{"compound": "YPd2AgGa2", "space_group": "P-3m1", "method": "PBEsol+DMFT", "electronic specific heat coefficient C_el/T [mJ/(mol K²)]": 5.646}
{"compound": "AgAl4Ni3", "space_group": "P4/mmm, No. 123", "system": "(110) surface plane, 4.1 Å film", "method": "PBEsol+DMFT", "electronic specific heat coefficient C_el/T [mJ/(mol K²)]": 16.568}
{"compound": "C2Hf3N2Nb", "space_group": "P-6m2, No. 187", "method": "PBEsol+DMFT", "electronic specific heat coefficient C_el/T [mJ/(mol K²)]": 4.696}
{"compound": "Y4Co3Zn", "space_group": "Pmm2", "system": "+1% biaxial strain in the (010) plane", "method": "PBEsol+DMFT", "electronic specific heat coefficient C_el/T [mJ/(mol K²)]": 38.464}
{"compound": "BiNbSi", "space_group": "P4/nmm, No. 129", "method": "PBEsol+DMFT", "electronic specific heat coefficient C_el/T [mJ/(mol K²)]": 2.421}
{"compound": "FeGeRe", "space_group": "P63/mmc, No. 194", "method": "PBEsol+DMFT", "electronic specific heat coefficient C_el/T [mJ/(mol K²)]": 16.467}
{"compound": "RhPd4Ni4", "space_group": "I4/mmm", "method": "PBEsol+DMFT", "electronic specific heat coefficient C_el/T [mJ/(mol K²)]": 110.61}
{"compound": "VW3", "space_group": "Immm", "method": "PBEsol+DMFT", "electronic specific heat coefficient C_el/T [mJ/(mol K²)]": 4.100}
{"compound": "Ag8NbV", "space_group": "Cmmm, No. 65", "method": "PBEsol+DMFT", "electronic specific heat coefficient C_el/T [mJ/(mol K²)]": 23.25}
{"compound": "RuPtP", "space_group": "F-43m", "system": "(110) surface, 3.9 Å film", "method": "PBEsol+DMFT", "electronic specific heat coefficient C_el/T [mJ/(mol K²)]": 15.372}
{"compound": "AlB2-type CrB2", "space_group": "P6/mmm", "method": "PBEsol+DMFT", "electronic specific heat coefficient C_el/T [mJ/(mol K²)]": 13.209, "measured": "Sommerfeld coefficient = 12.99 mJ/(mol K²) (at a low temperature, from the heat capacity, on a single crystal)"}
{"compound": "TaZrVN3", "space_group": "P3", "system": "on the lattice of TaNbVN3", "method": "PBEsol+DMFT", "electronic specific heat coefficient C_el/T [mJ/(mol K²)]": 4.608}
{"compound": "AlMg2Ni", "space_group": "P63/mmc, No. 194", "method": "PBEsol+DMFT", "electronic specific heat coefficient C_el/T [mJ/(mol K²)]": 3.548}
{"compound": "Co4NiTi", "space_group": "F-43m, No. 216", "method": "PBEsol+DMFT", "electronic specific heat coefficient C_el/T [mJ/(mol K²)]": 80.22}
{"compound": "Ti3Pt4", "space_group": "I4/mmm", "system": "on the lattice of Ti3Cu4", "method": "PBEsol+DMFT", "electronic specific heat coefficient C_el/T [mJ/(mol K²)]": 12.670}
{"compound": "BaCo2Ge", "space_group": "P63/mmc", "method": "PBEsol+DMFT", "electronic specific heat coefficient C_el/T [mJ/(mol K²)]": 34.032}
{"compound": "FeLuOY2", "space_group": "P4/mmm, No. 123", "system": "at 15 GPa", "method": "PBEsol+DMFT", "electronic specific heat coefficient C_el/T [mJ/(mol K²)]": 49.120}
{"compound": "CrIr4Zn4", "space_group": "Cm, No. 8", "method": "PBEsol+DMFT", "electronic specific heat coefficient C_el/T [mJ/(mol K²)]": 53.919}
{"compound": "cubic tetranickel nitride (Ni4N)", "system": "+2.4% biaxial strain in the (001) plane", "method": "PBEsol+DMFT", "electronic specific heat coefficient C_el/T [mJ/(mol K²)]": 28.945}
{"compound": "Co5Si", "space_group": "P4/mmm", "method": "PBEsol+DMFT", "electronic specific heat coefficient C_el/T [mJ/(mol K²)]": 90.90}
{"compound": "CoCuIn3", "space_group": "P3m1", "method": "PBEsol+DMFT", "electronic specific heat coefficient C_el/T [mJ/(mol K²)]": 6.600}
{"compound": "NiCuS2", "space_group": "P-4m2", "method": "PBEsol+DMFT", "electronic specific heat coefficient C_el/T [mJ/(mol K²)]": 11.112}
{"compound": "NbIr2Fe", "space_group": "Cmcm", "method": "PBEsol+DMFT", "electronic specific heat coefficient C_el/T [mJ/(mol K²)]": 13.680}
{"compound": "AsCa2Rh3", "space_group": "R-3m, No. 166", "system": "+0.5% biaxial strain in the (0001) plane", "method": "PBEsol+DMFT", "electronic specific heat coefficient C_el/T [mJ/(mol K²)]": 8.556}